Simulation summary

compound  symmetry  theory  remark  formation energy [eV per atom]  observed
CsCl-type caesium bromide  Pm-3m, cubic  SCAN  -  -2.01  formation enthalpy = -405.8 kJ/mol (298.15 K, evaluated thermochemical data)
Mg4ZnGa  P4/mmm, tetragonal  HSE06  -  -0.05  -
yttrium monocarbide  Cmcm, orthorhombic  HSE06  -  -0.03  -
BaAuSn2  C2/c, monoclinic  r2SCAN  -  -0.63  -
MnAl3Ge  Pmm2  r2SCAN  -  -0.15  -
Ba2NpPuO6  C2/m  r2SCAN+U  -  -3.41  -
Ti2InN MAX phase  -  PBEsol  -  -1.22  -
BaLaSc2O6  Fm-3m, cubic  SevenNet-l3i5 (machine-learned potential)  -  -3.06  -
Zn2TeS  I-42d, tetragonal  r2SCAN  -  -0.74  -
B-divanadium pentoxide  -  r2SCAN  -  -2.43  V2O5 (Pmmn): formation enthalpy = -1550 kJ/mol (298 K, Kubaschewski thermochemical tables)
PtCd5  Cmmm, orthorhombic  SevenNet-l3i5 (machine-learned potential)  -  -0.12  -
Na2CuMgF6  P21/c, monoclinic  r2SCAN+U  -  -2.92  -
Ru2GaGe  Fm-3m  r2SCAN  -  -0.30  -
LiY  P63/mmc, hexagonal  r2SCAN  -  0.17  -
Th2Ru2Pb  Cmmm, orthorhombic  r2SCAN  -  -0.54  -
Zr4Cr2Ge5  Ibam, orthorhombic  r2SCAN  -  -0.62  -
Nb2Re2S7Te  Pm, monoclinic  rVV10  -  -0.86  -
AuCu3-type UGe3  -  r2SCAN  -  -0.32  formation enthalpy = -25.5 kcal/mol (298 K)
SnPb5C2  I-4, tetragonal  HSE06  -  1.00  -
Mg2PtCu  P4/mmm  r2SCAN+SOC  -  -0.47  -
GaAlPBi  Pmm2  HSE06  doubtful: it includes the strain energy of another functional's geometry  -0.21  -
C12H13N3O5  P-1, triclinic  r2SCAN+rVV10  -  -0.26  -
RbZn4SbO7  P63mc  r2SCAN  -  -1.70  -
MgO2  Pa-3  r2SCAN  -  -1.94  formation enthalpy = -2.152 eV/atom (298 K)